First-principles data

2MC-IO7Sb5, after r2SCAN+rVV10 structural relaxation by an optimally tuned hybrid with spin-orbit coupling => computed min. direct gap 4.25 eV [measured: optical gap = 3.3 eV (2MC, single crystal, 298 K, optical absorption edge)]
C15H17CuN5O (P21) by r2SCAN+rVV10 shifted to the HSE06 gap => refractive index at 589 nm at 14° to the c axis 1.78, refractive index along the b axis at 589 nm 1.99, refractive index at 589 nm in a direction 29° from the a axis 2.13
BaSrTi2O6(110) [perovskite (100)]/MgAl2O4(100), lattice match 2 by r2SCAN+rVV10 => minimum atom–atom distance between film and substrate 1.77 Å
magnesium molybdate (R-3c) by r2SCAN meta-GGA => computed band gap 4.26 eV [measured: MgMoO4 (C2/m): band gap = 4.97 eV (single crystal, optical absorption edge)]
junction between Ge and SiGe (Ge fraction 0.625), coherently strained to (001)-oriented Si by HSE06 with spin–orbit coupling => electron barrier from Ge into Si0.375Ge0.625 -0.169 eV, hole barrier from Ge into Si0.375Ge0.625 0.406 eV, computed band gap of Ge 0.455 eV, computed band gap of Si0.375Ge0.625 0.693 eV
Ag4BrClI2 (I-42m) by HSE06 hybrid DFT => computed band gap 2.46 eV
BaYSb (I4/mmm), on the lattice of BaYBi by r2SCAN meta-GGA => density of electronic states g(E) within roughly 0.2 eV on either side of the Fermi level 1.293 states/eV per atom
CoS3Sb (Pnma) by r2SCAN meta-GGA => mean Co Bader volume 9.5 Å3, mean Sb Bader volume 20.8 Å3, mean S Bader volume 21.4 Å3
Ba4PSb (P4/mmm) by r2SCAN+rVV10 => imaginary part of the dielectric constant due to interband transitions at 0.5 eV 12, imaginary part of the dielectric constant due to interband transitions at 0.75 eV 2.0, imaginary part of the dielectric constant due to interband transitions at 1 eV 2.3, imaginary part of the dielectric constant due to interband transitions at 1.25 eV 2.1, imaginary part of the dielectric constant due to interband transitions at 1.5 eV 4.0, imaginary part of the dielectric constant due to interband transitions at 2 eV 4.0
BaHfTe3 (Pnma), gap: HSE06, wavelength: 248, thickness: 500 by r2SCAN+rVV10 with independent particles and HSE06's gap, at long wavelengths => independent-particle refractive index in the long-wavelength limit 3.56, independent-particle birefringence Δn in the long-wavelength limit 0.756
NbRb3S3Te (P1) by r2SCAN+rVV10 => computed band gap 2.06 eV
O7P2VZn (P-1) by r2SCAN+U => B/G ratio 1.56, longitudinal sound velocity v_L 6.21 km/s, transverse elastic wave velocity v_t 3.65 km/s, average speed of sound 4.04 km/s, T_D 540 K, glass limit of κ_lat 1.5 W m-1 K-1
Sc2HfIn3 (P4/mmm) by AM05+SOC => density of electronic states g(E) within roughly 0.4 eV on either side of the Fermi level 0.860 states/eV per atom
Al2LaPdRh (P4/nmm) by r2SCAN meta-GGA => mean La Bader volume 21.6 Å3, mean Pd Bader volume 31.0 Å3, mean Rh Bader volume 24.9 Å3, mean Al Bader volume 9.3 Å3
Li3Se4 (C2), gap: own, wavelength: 193, period: 100, width: 30, height: 150 by r2SCAN+rVV10, with independent particles => optical constant n of the film at a wavelength of 193 nm 2.31, k (film, λ = 193 nm) 1.33
Ba2WO5 (Pnma) by r2SCAN meta-GGA => electric field gradient (EFG) V_zz at tungsten nuclei -22.0 ×10²¹ V/m², EFG asymmetry parameter η at the W site 0.44
BaMgAu2Ga2 (P-3m1) by r2SCAN meta-GGA => bare intraband plasma frequency ħω_p 5.04 eV, lowest unscreened intraband plasma energy over electric-field directions 1.08 eV, lowest-energy plasmon 9.40 eV, Q_LSP (−ε′/ε″) at 633 nm 0.01, total solar absorptance of an opaque surface 41 %, T_lum (film thickness 10 nm) 33 %
Bi2Pd9Sn (P4/mmm) by r2SCAN meta-GGA => density of states at the Fermi level 0.56 per eV per atom
AuGaSr (Imm2) by r2SCAN meta-GGA => avg. Bader charge (Sr) 1.39 e, avg. Bader charge (Au) -1.19 e, avg. Bader charge (Ga) -0.20 e
Br6PdSr (R-3m) by r2SCAN meta-GGA => directional harmonic mean hole mass ⟨1/m_h*⟩⁻¹ 1.987 m0
Se3SnSr2 (P-3m1) by r2SCAN+rVV10 shifted to the HSE06 gap => computed excess of the optical onset over the energy gap 0.37 eV, photon energy hν at the 10 per micron onset of direct absorption 3.15 eV, α_dir(589 nm) 0.52 per μm, ideal solar cell efficiency for a 0.5 μm thick absorber with direct absorption only 16.2 %
tetragonal lead(II) oxide by r2SCAN+rVV10 => percent a-axis strain at 1% volumetric strain 0.03, axial strain ε_c (%) at a volume strain of 1% 0.93
COs2Zr4 (Fd-3m) by r2SCAN meta-GGA => bulk modulus B 194 GPa
CuEuSn2 (Cmcm) by r2SCAN meta-GGA => largest magnetic moment from the spin density integrated over an atomic sphere 6.88 μB
Cu5FeO8 (F-43m) by r2SCAN+U => magnetic moment 0.21 μ_B/atom
C2InSc4Si (P-6m2) by SevenNet-l3i5 (machine-learned potential) => lowest q = 0 optical phonon frequency ν_opt (minus sign if imaginary) 67.64 cm-1
scheelite-type lead molybdate by evGW@r2SCAN => computed band gap 4.96 eV
Ga2MnTa6 (P-62m) by r2SCAN meta-GGA => colour parameter L* 79, CIE a* 0.00, CIELAB b* 4, chroma in the CIE L*a*b* colour space 4
Ac4Br5Co (Immm) by r2SCAN+rVV10 => electric field gradient (EFG) V_zz at cobalt nuclei 3.85 ×10²¹ V/m², EFG asymmetry parameter η at the Co site 0.33, modulus of the cobalt nuclear quadrupole coupling e²Qq/h 39.1 MHz, highest-frequency Co NQR line 8.29 MHz
HgSe3Zn2 (Cc), Li(Hg), defect formation energy minimized over growth conditions by r2SCAN+rVV10 with HSE06 band edges => defect formation energy of the +1 charge state for E_F at the valence band edge 1.21 eV, defect formation energy of the 0 charge state for E_F at the valence band edge 0.82 eV, defect formation energy of the -1 charge state for E_F at the valence band edge 0.86 eV
Ag2Zn (I4/mmm), +2.4% isotropic strain within the (100) plane by optB88-vdW => V/N 17.3 Å^3/atom
NbGa2Al (I-4m2) by HSE06 hybrid DFT => computed band gap 0.00 eV